We ran r2SCAN+rVV10, with polar phonons by Feynman's polaron on 2H-CdI2 and found that its electron large-polaron effective mass is 0.794 mₑ.

When cadmoselite (CdSe) is calculated with bond-order (force field), the cell volume per atom is 27.6 Å³ per atom. In the lab, it shows a volume of 28.05 Å³/atom (diffraction).

We ran GLLB-SC on B3N2As (space group No. 119) (remark: doubtful) and found that its electron effective mass m* is 0.38 mₑ.

When YPd3H (space group No. 194) is calculated with DFT (r2SCAN), the magnetic moment is 0.00 μB/atom.

We ran a learned potential, quasi-harmonic to first order, on a structure that the potential relaxed and DFT didn't on Zr6RuAs2 (space group P-62m) and found that its direction-averaged linear CTE at room temperature (MLIP) is 8.8 ×10⁻⁶ K⁻¹, its Grüneisen γ (300 K, ML potential) is 1.74, its constant-volume temperature derivative of pressure at room temperature from a machine-learned force field is 3.50 MPa/K, its MLIP-predicted coefficient of thermal expansion α_a at room temperature is 1.3 ×10⁻⁶ K⁻¹, its linear thermal expansion coefficient along the b axis at room temperature from a machine-learned potential is 1.3 ×10⁻⁶ K⁻¹ and its MLIP-predicted c-axis CTE at room temperature is 23.6 ×10⁻⁶ K⁻¹.

We ran PET-OMAD-S (machine-learned potential) on TaMo3 (space group P4/mmm) and found that its elastic stiffness coefficient c44 is 67.79 GPa, its Poisson's ratio from the Hill-averaged bulk and shear moduli is 0.343, its speed of sound (longitudinal, polycrystalline) is 5.341 km s⁻¹, its transverse elastic wave velocity in the polycrystal is 2.614 km s⁻¹ and its elastic Debye temperature θ_D is 348.1 K.

When RbPbBr3 (space group No. 63) is calculated with r2SCAN+rVV10, the magnetic moment is 0.00 μB/atom.

We ran r2SCAN+rVV10 with independent particles and HSE06's gap on ScAlNb2N4 (space group No. 164) and found that its ion-clamped dielectric constant within the independent-particle approximation (IPA) is 14.06, its variation of the optical absorption onset with polarisation is 1.05 eV, its maximum theoretical power conversion efficiency (PCE) of a solar absorber layer 500 nm thick is 27.7 % and its absorption coefficient at 589 nm is 9.88 per μm.

When zinc-blende SnGe is calculated with MACE-MPA-0 (machine-learned potential), the VRH shear modulus G is 19.15 GPa, the Hill Young's modulus E_H is 51.18 GPa, the elastic stiffness coefficient c11 is 69.74 GPa, the elastic stiffness coefficient c12 is 43.31 GPa and the elastic stiffness coefficient c44 is 24.56 GPa.

We ran DFT (r2SCAN) on CsCu3O2 (space group No. 164) and found that its calculated density is 4.68 g cm⁻³, its formation energy with respect to competing phases is -15 meV atom⁻¹ and its E_coh per atom is 3.83 eV atom⁻¹.

We ran MACE-MPA-0 (machine-learned potential) on orthorhombic LaLuO3 and found that its cell volume per atom is 14.6 Å³ per atom.

When HfPd3 (space group No. 221) is calculated with DFT-PBE, the calculated density is 12.77 g cm⁻³, the formation energy with respect to competing phases is 13 meV atom⁻¹, the E_coh per atom is 5.24 eV atom⁻¹ and the density of states at the Fermi energy is 0.15 per eV per atom.

When BaS2 (space group No. 15) is calculated with DFT (r2SCAN), the calculated density is 3.74 g cm⁻³, the formation energy with respect to competing phases is -8 meV atom⁻¹ and the E_coh per atom is 4.32 eV atom⁻¹. Experimentally, BaS2 (C2/c) has a density of 3.84 g/cm³ (YbS2 type, single crystal, X-ray density, X-ray diffraction).

We ran VASP (PBEsol) on BP doped to 10^17.15 cm⁻³ with carbon and heat-treated at 700 °C following growth at 1100 °C in 10^−1 bar of hydrogen with the anion chemical potential a fraction 0 of the way from the anion-poor to the anion-rich limit and found that its log10 of the free hole concentration p in cm⁻³ is 17.10, its acceptor level above the valence band maximum is 0.0616 eV, its base-10 logarithm of the compensating charge per cubic centimeter is 14.96 and its dopant supersaturation is -0.268 eV.

We ran r2SCAN+rVV10 on PtIn2I6 (space group No. 148) and found that its formation energy is -0.33 eV atom⁻¹.

We ran DFT-PBE on Ba3Gd4O9 (space group R3) and found that its calculated density is 6.83 g cm⁻³, its formation energy with respect to competing phases is 22 meV atom⁻¹ and its E_coh per atom is 6.13 eV atom⁻¹.

When ScFe4Si2 (space group No. 58) is calculated with DFT-PBE, the cell volume per atom is 12.8 Å³ per atom.

We ran HSEsol on Na2GeN2 (space group No. 122) and found that its cell volume per atom is 12.3 Å³ per atom.

We ran DFT-PBE on a neutral oxygen interstitial defect (O_i) in CdS (space group No. 119) (under +2% of biaxial strain in the (001) plane, 32-atom cell, Cd-rich) and found that its defect formation enthalpy ΔH_f is 0.13 eV.

We ran DFT (r2SCAN) on Pb2Ti4O9F2 (space group C2/m) and found that its cell volume per atom is 12.4 Å³ per atom.

We ran DFT-PBEsol on rock-salt SrSe (space group No. 225) and found that its Poisson's ratio from the Hill-averaged bulk and shear moduli is 0.235, its speed of sound (longitudinal, polycrystalline) is 4.263 km s⁻¹, its transverse elastic wave velocity in the polycrystal is 2.508 km s⁻¹ and its elastic Debye temperature θ_D is 267.2 K.

When AgI4Br5 (space group No. 5) is calculated with hybrid DFT (HSE06), the calculated band-gap energy is 1.76 eV.

When Y4PS3 (space group No. 221) is calculated with DFT-PBEsol, the calculated density is 4.833 g cm⁻³, the nearest-neighbor distance averaged over all atoms is 2.747 angstrom, the lattice parameter a is 5.495 angstrom, the S–neighbour distance averaged over the 6 closest atoms is 2.747 angstrom and the P–neighbour distance averaged over the 6 closest atoms is 2.747 angstrom.

We ran r2SCAN+rVV10 on NaLaSiSe4 (space group P212121) and found that its calculated density is 4.28 g cm⁻³, its formation energy with respect to competing phases is 29 meV atom⁻¹ and its E_coh per atom is 4.38 eV atom⁻¹.